How well do first-principles methods describe dyscrasite (Ag3Sb) (Pmm2)?

Entropy at 300 K
- lab: 195.9 J/(mol K) (standard entropy, 298.15 K, solid-state galvanic cell)
- calculated, PBEsol: 194.8 J/(K mol Ag3Sb)